Calculated properties

tetragonal strontium molybdate(VI), (100) in-plane biaxial strain of +4.5%, no out-of-plane cell relaxation; r²SCAN+rVV10; calculated min. direct gap 4.143 eV
InCuSSe [I2_12_12_1, #24], -1.5% axial strain in the [001] direction; r²SCAN; calculated min. direct gap 0.180 eV; vs experiment: unstrained InCuSSe (alloy, I-42d): band gap 1.2 eV
BeZnS2 [P-4m2]; DD-r²SCANH; calculated min. direct gap 4.724 eV
trigonal Se [P3121]; PBEsol+D3(BJ) (remark: doubtful: it relaxed to a cell whose proportions differ from the given one's by over 8%); calculated min. direct gap 0.151 eV; vs experiment: smallest direct gap 1.95 eV (at an unstated temperature)
GaIn2As3 [Imm2, #44]; HSE; calculated min. direct gap 0.562 eV
ScZn3AlO6 [R3m]; r²SCAN; calculated min. direct gap 2.593 eV
CAl4I6O [R3m, #160]; HSE06+D3(BJ); calculated min. direct gap 2.504 eV
Ag6SeO6 [R-3], on the lattice of Ag6TeO6; HSE; calculated min. direct gap 1.327 eV
P2S3 (diphosphorus trisulfide) [Pnma, #62]; HLE16; calculated min. direct gap 1.319 eV
C4H12Br6O4Ta2 [P-1, #2]; HSE06+D3; calculated min. direct gap 3.626 eV
Cs2PoI6 [Fm-3m, #225]; BLYP+D3(BJ); calculated min. direct gap 1.408 eV
ordered MgTe0.75S0.25 [Cm, #8]; DD-r²SCANH; calculated min. direct gap 3.482 eV
Sr2LaO3F [P4/nmm]; HSE; calculated min. direct gap 3.178 eV
AgInS2 [Pna21], (100) surface, 10.5 Å film; r²SCAN+D4; calculated min. direct gap 1.207 eV; vs experiment: bulk AgInS2 (Pna21): band gap 1.98 eV (300 K, polarized electroreflectance)
PbTiO3 (lead titanium oxide) [R3m, #160], keeping the PbHfO3 lattice; HSE12s; calculated min. direct gap 4.166 eV
AuBa2P [Fm-3m, #225]; HSE03; calculated min. direct gap 1.184 eV; directionally averaged hole effective mass (harmonic mean) 0.244 m_0